Measured properties

- CuI (γ, zincblende, F-43m, Z = 4, 298 K, neutron powder diffraction): unit cell volume (lab-measured) 219.7 Å³
- Tl2Ba2CaCu2O8 (2212, I4/mmm, 30 atoms per cell): unit cell volume (lab-measured) 434.4 Å³
- Tl4SnS4 (P21/c, Z = 4, 293 K, diffraction): unit cell volume (lab-measured) 1027 Å³
- LaCo3Ga2 (HoNi2.6Ga2.4 type, P6/mmm, Z = 3): unit cell volume (lab-measured) 285.9 Å³